Calculated properties

Formula; Space group; System; experiment; Method; Remark; Result
weberite-type La₃NbO₇; Pnma, no. 62; -; -; r2SCAN; -; "m*_DOS (electrons) 3.7 m0; effective conduction band density of states (300 K) 1.8e+20 cm⁻³; energy separation between the two lowest conduction bands 0.00 eV; hole effective mass 2.7 m0; density-of-states mass md* for holes 3.7 m0; valence band effective density of states Nv at 300 K 1.8e+20 cm⁻³"
LaAlHfON glass (23.1 at.% La, 11.1 at.% Al, 7 at.% Hf, 45.2 at.% O and 13.5 at.% N); -; -; -; r2SCAN+rVV10; a learned potential made the glass; "mass density (ρ) 6.141 g/cm3; Young's modulus 94.369 GPa; average coordination number of the cations 5.652; mean bond length 2.306 angstrom; energy of formation -3.079 eV/atom"
Ba₃SrTi₄O₁₂; I4mm, no. 107; -; -; derived from HSE06, and from the study of self-trapping (r2SCAN, with the carrier's self-interaction removed), with any spin-orbit correction; -; calculated band gap (including any spin-orbit correction) minus the self-trapped electron level depth 2.79 eV
MnSe; P63mc; -; -; r2SCAN; -; "mean on-site force constant Φii of Mn 99 N/m; mean on-site force constant Φii of Se 114 N/m"
GdRuSi; P4/nmm, no. 129; -; -; r2SCAN; -; "volume-normalized absorption cross section of a small nanosphere in water (400–700 nm) 17 μm²/μm³; volume-normalized absorption cross section of a small nanosphere in water (700–1350 nm) 6.7 μm²/μm³"
Y₄CuS₂; Cmcm, no. 63; -; -; r2SCAN; metallic, and in good metals electrons carry most of the heat; "B/G ratio 1.78; longitudinal sound velocity vL 5.24 km s⁻¹; transverse speed of sound 2.97 km s⁻¹; mean sound speed 3.30 km s⁻¹; Debye temperature 342 K; amorphous limit of the lattice thermal conductivity 0.75 W/(m·K)"
Ti₅CrIr₄; P4/mmm, no. 123; -; -; r2SCAN; -; "NN Ti–Cr separation 2.63 angstrom; NN Ti–Ir separation 2.65 angstrom"
Cs₂O₂; Immm, no. 71; -; volume = 26.11 Å³/atom (diffraction); r2SCAN+rVV10; -; atomic volume 25.4 Å³ per atom
Hg₈Zn₃MnTe₁₂; P1, no. 1; -; -; r2SCAN+rVV10; -; net magnetization 0.00 μB/atom
PrInO₃ perovskite; -; substitutional Sn impurity at the In site, in the growth that favours it most; -; r2SCAN with HSE06 band edges; further charges may be stable; "ΔEf(q = +1) with the Fermi energy at the VBM -2.77 eV; ΔEf(q = -1) with the Fermi energy at the VBM 5.94 eV"
TiH₂(101)/Rb₂O(111) contact; -; -; -; r2SCAN+rVV10 with HSE06 band edges; this method failed a lab check: a barrier's change between two metals on one substrate; "barrier height ΦBn 2.02 eV; barrier height ΦBp 0.73 eV"
ZrTiO₄; P1, no. 1; -; ZrTiO4 (orthorhombic, Pbcn): density = 5.15 g/cm³ (theoretical density from unit cell); r2SCAN; -; "distance to the convex hull 21 meV/atom; cohesive energy per atom 7.14 eV/atom; calculated density 5.12 g/cm3"
K₃ScCr₂Se₆; C2/m, no. 12; -; -; HSE06; -; calculated band gap Eg 1.76 eV
ZnTa₂O₆; P4₂/mnm, no. 136; free holes; -; r2SCAN+SOC; -; "S (900 K, doping 1e+18 cm⁻³) 774 μV K⁻¹; S (900 K, doping 1e+19 cm⁻³) 575 μV K⁻¹; S (900 K, doping 1e+20 cm⁻³) 379 μV K⁻¹; S (900 K, doping 1e+21 cm⁻³) 200 μV K⁻¹"
Sr₅Al₂Sn₅; C2/m, no. 12; -; -; r2SCAN; -; "avg. Bader vol. (Sr) 21.7 Å^3; avg. Bader vol. (Al) 21.4 Å^3; avg. Bader vol. (Sn) 47.3 Å^3"
Sr₂WO₅; Pnma, no. 62; (101) facet, terminated by 2 O over Sr, from the bulk band edges; -; HSE06; -; surface ionization potential (IP) 6.23 eV
Sc₆Sb₂PS₃; C2/m, no. 12; -; -; PBEsol; without LO-TO splitting; top zone-centre optical mode 320 cm-1
SrW₂O₆; Pbcn, no. 60; -; -; r2SCAN+U; -; "shear modulus 59 GPa; Young's modulus 152 GPa"
C4HClN2S2; P21/c; at 1.5 GPa; C4HClN2S2 (P21/c) at ambient pressure: volume = 16.40 Å³/atom (100 K, diffraction); PET-OMat-S+D3(BJ) (machine-learned potential); -; atomic volume 14.5 Å³ per atom
CoMnCr₄S₈; F4̄3m, no. 216; at 300 K; -; r2SCAN; -; "frequency below which phonons contribute 50% of κL 64 cm-1; frequency below which phonons contribute 90% of κL 142 cm-1"
Cd₄OS₃; Pmn2₁, no. 31; O self-interstitial, in the growth that favours it most; -; r2SCAN with HSE06 band edges; -; ΔHf (EF = E_VBM + Eg/2) 1.87 eV
Cu3Se2; P-421m; (110) surface, ending in Cu2Se2 over Cu; -; r2SCAN; -; electron work function 5.39 eV
Cu₅Ga₄; P1̄, no. 2; -; -; r2SCAN; -; atomic volume 13.1 Å³ per atom
RaMg₂Se₃; Immm, no. 71; -; -; HSE06; -; calculated band gap Eg 2.65 eV